## FeNi6Zn (space group P4/mmm)
DFT-r2SCAN results
shear modulus μ: 94.0 GPa
Young's modulus: 244 GPa
Poisson's coefficient ν: 0.30
volumetric mass density: 9.00 g/cm3
incompressibility K: 201 GPa
universal elastic anisotropy (AU): 1.2

## chalcopyrite CdGeP₂ (space group I-42d, No. 122)
DFT-PBEsol results
remark: without LO-TO splitting
ω_max(Γ): 377 cm⁻¹

## monoclinic NaAlSe₂ (space group C2/c, No. 15)
DFT-r2SCAN results
energy above the hull (EAH): 0.0 meV atom⁻¹
cohesive energy of the solid: 3.66 eV per atom
volumetric mass density: 3.45 g/cm3

## bismite (Bi₂O₃)
DFT-r2SCAN results
pressure derivative of the highest mode frequency: -1.5 cm-1/GPa
γi of the highest-frequency mode: -0.14
min. Grüneisen γ (modes ≥ 50 cm-1): -0.61
bulk modulus B: 49 GPa
lab value: bulk modulus = 85.4 GPa (alpha, monoclinic, powder, 300 K, high-pressure synchrotron XRD)

## triclinic As₄O₂SeS₃ (space group P1, No. 1)
r2SCAN+D4 results
electron effective mass m*: 0.34 mₑ

## tetragonal Ca₄SSe₂Te (space group P-4m2, No. 115)
DFT-r2SCAN results
direction-averaged hole mass mh (harmonic mean): 2.120 mₑ

## hexagonal NdGa₂ (space group P6/mmm, No. 191)
DFT-r2SCAN results
real part of the dielectric function at 633 nm: 11
ε2 at 633 nm: 8.5

## half-Heusler ScPdSb (space group F-43m), +0.5% biaxial strain in the (001) plane
HSE12 results
theoretical energy band gap: 0.53 eV
lab value: unstrained ScPdSb (F-43m): band gap = 0.23 eV

## orthorhombic CuPd₃O₄ (space group Cmmm, No. 65), temperature: 300
DFT-HSE06 results
remark: without scattering by spins
lattice thermal conductivity (LTC) along the highest-LTC direction, HSE06-BTE, 300 K: 99.18 W/m-K
average lattice thermal conductivity without isotope scattering at room temperature from the Boltzmann transport equation using HSE06: 94.80 W/m-K
aa component of the lattice thermal conductivity tensor at room temperature (phonon Boltzmann equation, DFT-HSE06): 76.77 W/m-K
κL along b at room temperature (BTE, HSE06): 99.18 W/m-K
c-axis lattice thermal conductivity at room temperature from the Boltzmann transport equation with HSE06: 80.41 W/m-K

## rhombohedral Zr₄Ir₂Co (space group R-3m, No. 166), 4 GPa
PBEsol+DMFT results
theoretical energy band gap: 0.00 eV

## cubic WCr (space group Pm-3m, No. 221), (110) surface plane, d_slab = 10.6 Å
DFT-PBEsol results
theoretical energy band gap: 0.00 eV

## C17H16Br2N2 (space group P-1)
r2SCAN+rVV10 results
average atomic basin volume of carbon from Bader analysis: 9.6 Å³
average atomic basin volume of hydrogen from Bader analysis: 6.5 Å³
average atomic basin volume of nitrogen from Bader analysis: 11.6 Å³
average atomic basin volume of bromine from Bader analysis: 35.8 Å³

## orthorhombic FeNb₄Te₄ (space group Pbam, No. 55)
r2SCAN+rVV10 results
remark: metallic, and in good metals electrons carry most of the heat
bulk modulus divided by modulus of rigidity: 1.53
speed of longitudinal sound waves: 2.88 km s⁻¹
vt: 1.70 km s⁻¹
Debye sound velocity vD: 1.88 km s⁻¹
Debye temperature TD: 189 K
minimum lattice thermal conductivity κ_min: 0.40 W/m-K

## monoclinic K₃LiHf₂S₆ (space group C2/m, No. 12)
DFT-r2SCAN results
energy above the hull (EAH): 0.0 meV atom⁻¹
cohesive energy of the solid: 4.63 eV per atom
volumetric mass density: 4.05 g/cm3
formation energy with SOC: -1.742 eV per atom

## tetragonal Li₂MgGeTe₄ (space group I-4, No. 82)
r2SCAN+rVV10 results
largest principal value of the r2SCAN BTE lattice thermal conductivity tensor at room temperature: 3.01 W/m-K

## orthorhombic CaLu₂O₄ (space group Pnma, No. 62), Zr_Lu, multiplicity 4, Wyckoff letter c, fractional position 0.08, 0.25, 0.89
r2SCAN with HSE06 band edges results
remark: further charges may be stable
ε(0/1+) − Ev: 4.72 eV
Ec − ε(0/1+): 0.62 eV

## triclinic C₃₄H₂₆O₄ (space group P-1, No. 2)
r2SCAN+rVV10 results
energy above the hull (EAH): 226 meV atom⁻¹
cohesive energy of the solid: 5.29 eV per atom
volumetric mass density: 1.42 g/cm3

## cubic Ca₄P₆N₁₂S (space group I-43m, No. 217)
DFT-r2SCAN results
position of the strongest infrared absorption band: 1078 cm⁻¹
IIR of the strongest band: 18735 km/mol
total IR intensity: 31896 km/mol
highest polar longitudinal optical phonon frequency: 1212 cm⁻¹

## monoclinic AuSbSe (space group Cm, No. 8)
r2SCAN+rVV10 results
absorptive part ε2 of the interband dielectric function averaged from 800 to 2500 nm: 21

## rhombohedral Ti₂InN (space group R3m, No. 160), Hᵢ⁰, 28-atom supercell, referenced to the pure elements
SevenNet-l3i5 (machine-learned potential) results
E_form: -0.14 eV

## 1T-PdSe₂ (space group P-3m1, No. 164)
DFT (LDA) results
DOS within ~0.2 eV of EF: 0.404 states/eV per atom
mean magnitude of the group velocity on the Fermi surface: 5.784 10⁵ m/s

## orthorhombic CoTi₂O₅ (space group Cmcm, No. 63)
r2SCAN+U results
C11: 330 GPa
C12: 164 GPa
C13: 121 GPa
C22: 292 GPa
C23: 118 GPa
C33: 278 GPa

## tetragonal ZnGa₅O₈ (space group I-4m2, No. 119), Vac_Ga⁰ (6-fold site), 28-atom simulation cell
DFT-HSE06 results
DOS within ~0.4 eV of EF: 0.248 states/eV per atom

## monoclinic CsCdSbS₃ (space group P2₁/m, No. 11)
r2SCAN+rVV10 results
energy above the hull (EAH): 59 meV atom⁻¹
cohesive energy of the solid: 3.16 eV per atom
volumetric mass density: 4.11 g/cm3
formation energy with SOC: -0.795 eV per atom

## FeNi4 (space group I4/m)
DFT (LDA) results
heat of formation: -0.04 eV per atom

## Ru(0001) on Al2SiO5(101) (andalusite structure)
r2SCAN+rVV10 results
interfacial distance: 1.81 Å

## tetragonal Zr₂WGe₂ (space group P4/mbm, No. 127)
DFT-r2SCAN results
K0: 170 GPa

## a-Si₀.₇Al₀.₃O₀.₈₃₁N₀.₆₈
r2SCAN+rVV10 results
remark: a learned potential made the glass
gravimetric density: 2.870 g/cm3
Young's modulus: 164 GPa
average cation CN: 4.06
average bond distance: 1.734 Å
energy of formation ΔEf: -2.09 eV per atom

## rhombohedral PbTa₂V₂O₁₁ (space group R-3m, No. 166)
DFT-r2SCAN results
Pb 6s electron count per atom (filled states): 1.9
VBM-referenced center of mass of the occupied Pb 6s partial DOS: -5.24 eV
Pb 6p electron count per atom (filled states): 0.7
VBM-referenced center of mass of the occupied Pb 6p partial DOS: -3.10 eV
Ta 5d electron count per atom (filled states): 2.3
VBM-referenced center of mass of the occupied Ta 5d partial DOS: -3.80 eV

## triclinic C₂₄H₁₈CuN₂O₈ (space group P-1, No. 2), (100) surface plane, outermost layer H (out of C₂H₂), subsurface O, C, 2 H (out of CH₂), half a layer of C, C (out of CH₂), O, C₂H (out of C₂H₂) and C₂O
r2SCAN+rVV10 results
shift of the outer H atoms toward the vacuum, relative to the slab midplane: 0.81 Å

## monoclinic Ag₂In₃Sn₂ (space group C2/m, No. 12)
r2SCAN+SOC results
remark: doubtful
DOS within ~0.2 eV of EF: 0.340 states/eV per atom

## monoclinic Zn₂CoTeO₆ (space group C2/c, No. 15)
r2SCAN+U results
C11: 216 GPa
C12: 103 GPa
C13: 107 GPa
C22: 259 GPa
C23: 116 GPa
C33: 270 GPa